Computed values

r2SCAN with HSE06 band edges predicts that a Tb dopant on an At site in GeAt4O12 (space group P-1, #2) (Wyckoff position 2i (0.01, 0.72, 0.33), chemical potentials set by the decomposition products) (remark: further charges may be stable) has a formation energy with Fermi level at valence band top (charge 0) of 2.80 eV and a formation energy with Fermi level at valence band top (charge -2) of 5.53 eV. HSE predicts that KIrS2 (space group R3m) (+1.5% uniaxial strain along [0001]) has a theoretical smallest direct gap of 2.425 eV, an energy relative to the unstrained cell of 1.241 meV/atom and a uniaxial stress, positive in tension of 1.314 GPa. r2SCAN+rVV10 gives Ga2Se5 (space group C2/m, #12) a bulk modulus of 21 GPa. r2SCAN with spin–orbit coupling predicts that electrons in half-Heusler TiIrSb (space group F-43m) (remark: The undoped crystal's own electrons and holes change the coefficient by 10 μV/K or more up to 10¹⁹ per cm³ at 900 K, and the second set's often at heavier doping and lower temperature too. Those values hang on the gap, and on giving electrons and holes the same relaxation time. HSE06 gives these bands a gap of 1.59 eV) has a Seebeck coefficient at 600 K (doping 1e+18 per cm³) of -661 μV/K, a Seebeck coefficient at 600 K (doping 1e+19 per cm³) of -464 μV/K, a Seebeck coefficient at 600 K (doping 1e+20 per cm³) of -274 μV/K and a Seebeck coefficient at 600 K (doping 1e+21 per cm³) of -138 μV/K. HSE gives HfWSi2C4 (space group P3m1) (P3m1 order with 10% unlike pairs) (remark: doubtful: it includes the strain energy of another functional's geometry) an energy relative to the P3m1 order with 20% unlike pairs of -25.59 meV/atom. r2SCAN with spin–orbit coupling gives hole carriers in LiB2N2H11 (space group P21/c, #14) a highest power factor over relaxation time (300 K) of 17 ×10¹⁰ W/(m K² s), a highest power factor over relaxation time (600 K) of 30 ×10¹⁰ W/(m K² s) and a highest power factor over relaxation time (900 K) of 34 ×10¹⁰ W/(m K² s). r²SCAN predicts that Bi2PoO4Se (space group P4/mmm, #123) has a formation energy of -1.04 eV/atom. r²SCAN predicts that CuBC4N4 (space group P-43m, #215) (remark: signs depend on the cell's orientation) has a Pockels coefficient (r41) of 8.65 pm/V. Boltzmann equation in r2SCAN predicts that GaAl3N4 (space group Cm) has a share of the lattice thermal conductivity that is tunnelling between modes at 300 K by the Boltzmann equation in r2SCAN of 0.00 %, a ratio of the best direction's lattice thermal conductivity to the worst's at 300 K by the Boltzmann equation in r2SCAN of 1.41, a lattice thermal conductivity in its worst direction at 300 K by the Boltzmann equation in r2SCAN of 122.75 W/(m K), a mean width of the phonons, as a share of their frequency, at 300 K by the Boltzmann equation in r2SCAN of 0.30 %, a mean lattice thermal conductivity at 300 K by the Boltzmann equation in r2SCAN of 145.35 W/(m K) and a mean lattice thermal conductivity in r2SCAN at 300 K in grains of 20 nm of 17.5 W/(m K). r²SCAN gives La3CuO2S3 (space group Pnma) a mean on site force constant (La) of 157 N/m, a mean on site force constant (Cu) of 61 N/m, a mean on site force constant (O) of 131 N/m and a mean on site force constant (S) of 98 N/m. r²SCAN gives Ce2CrRhP2O2 (space group P-4m2, #115) a nearest neighbours (Ce–O) of 2.33 Å, a nearest neighbours (Cr–P) of 2.36 Å and a nearest neighbours (Rh–P) of 2.36 Å. MGGAC gives hexagonal ZnSe a theoretical band gap of 2.69 eV. When it is measured, the band gap is 2.8 eV (wurtzite, 0 K, direct). GGA-PBEsol predicts that Al3PAs2 (space group P3m1, #156) (uniaxial strain ε = +1% along [1-100]) has a volume of 22.2 Å³/atom. r2SCAN+U shifted to the HSE06 gap gives NaNiP3O9 (space group R3) a refractive index at long wavelengths of 1.54, an electronic permittivity of 2.37, a refractive index at 589 nm of 1.55, a birefringence at long wavelengths of 0.024, a birefringence at 589 nm of 0.025 and a Abbe number of 72. r²SCAN gives amorphous Al62B20Si11Ca7 oxide (remark: a learned potential made the glass) a static dielectric constant of 7.335. r2SCAN+rVV10 gives Sr3AsCl3 (space group Pm-3m, #221) a distance to the next valence band of 0.00 eV. HSE predicts that Cu2SiSe3 (space group Cc, #9) has a lattice constant a of 6.708 Å, a lattice constant b of 11.84 Å, a lattice constant c of 6.675 Å, a density of 5.161 g/cm³, a mean distance to the nearest neighbour of 2.318 Å and a β of the conventional cell of 107.9 °. As measured, Cu2SiSe3 (Cc) has a = 6.669, b = 11.797, c = 6.633 Å (single crystal, single-crystal X-ray diffraction, on the paper's own axes) and a density of 5.237 g/cm³ (β, monoclinic, X-ray density). HSE gives Li6PaO6 (space group R-3m) a theoretical band gap of 0.00 eV. r²SCAN predicts that V3C2 (space group Cmcm, #63) (remark: metallic, and in good metals electrons carry most of the heat) has a bulk over shear modulus of 1.67, a longitudinal sound speed of 9.25 km/s, a transverse sound speed of 5.34 km/s, a mean sound speed of 5.93 km/s, a Debye temperature of 827 K and a minimum lattice thermal conductivity of 2.4 W/(m K). GGA-PBEsol predicts that CaGa2Sb2O7 (space group R32, #155) (remark: doubtful) has a hole mass (harmonic mean over directions) of 2.536 m_e. r²SCAN gives Li2BeF4 (space group R-3) (at 600 K) a cubic forces at classical thermal displacements percent of harmonic of 30, a four phonon percent of heat carrying phonons scattering of 31 and a tunnelling percent of conductivity of 46. r²SCAN predicts that B2S3 (space group Cc, #9) has a net magnetic moment of 0.00 μB/atom. r²SCAN gives HfZrFeRu (space group F-43m, #216) a colour CIELAB (L*) of 77, a colour CIELAB (a*) of -2, a colour CIELAB (b*) of 0.00 and a colour CIELAB (C*) of 2. r²SCAN gives VPtSi (space group Pnma) a mean Bader charge (V) of 1.15 e, a mean Bader charge (Pt) of -1.78 e and a mean Bader charge (Si) of 0.63 e. r2SCAN+rVV10 shifted to the HSE06 gap gives PtC8H12S4 (space group P-1) a refractive index at 589 nm (at 34° from b) of 0.10, a refractive index at 589 nm (at 59° from b) of 1.64 and a refractive index at 589 nm (at 14° from a) of 2.29. r²SCAN predicts that YZrRh (space group Pmmn) has an electrons per atom (filled shells, Y 4d) of 1.9, a band centre from the Fermi level (filled shells, Y 4d) of -1.75 eV, an electrons per atom (filled shells, Zr 4d) of 3.1, a band centre from the Fermi level (filled shells, Zr 4d) of -1.83 eV, an electrons per atom (filled shells, Rh 4d) of 8.4 and a band centre from the Fermi level (filled shells, Rh 4d) of -2.60 eV. SevenNet-l3i5 (machine-learned potential) predicts that Y4SeS3Te2 (space group C2, #5) has a shear modulus (Hill average) of 19.05 GPa, a Young's modulus (Hill average) of 49.67 GPa, a highest zone-centre vibration of the computed cell of 297.1 cm⁻¹, an energy of mixing from Y2Se2Te and Y2S2Te in the Immm structure of 4.272 meV/atom, a Poisson's ratio (Hill average) of 0.303 and a longitudinal speed of sound in a polycrystal of 4.013 km/s. PBEsol+DMFT predicts that CaPtMnSi2 (space group I-4m2) has a theoretical band gap of 0.00 eV. r²SCAN gives YRuSi3 (space group I4mm, #107) a volume of 16.9 Å³/atom. r2SCAN+rVV10 gives orthorhombic ScAlN2 (100) [wurtzite (11-20)] on top of orthorhombic GeSe (100) a work of separation of 1.36 J/m², a shortest distance across of 1.93 Å and an interface dipole of -2.49 eV. spin-polarised G₀W₀@HSE06 (with PBEsol+U's spin-orbit coupling added) gives Fe3O4 (space group Imma, #74) a splitting of the conduction edge between the spins by G0W0 from HSE06 with spin-orbit coupling of 0.96 eV and a margin from the conduction edge up to the lowest empty d level by G0W0 from HSE06 with spin-orbit coupling of 0.00 eV. r²SCAN gives Ba2YF8 (space group C2/m, #12) a states at the Fermi level of 0.73 per eV per atom.